Simulation summary

1. vacancy-ordered double perovskite cesium hexachlorostannate, (001) biaxial strain, ε∥ = +1%, ε⊥ = 0: r2SCAN meta-GGA calculated Eg (direct) 3.221 eV [experiment: unstrained Cs2SnCl6 (Fm-3m): optical gap = 4.89 eV (powder, diffuse reflectance)]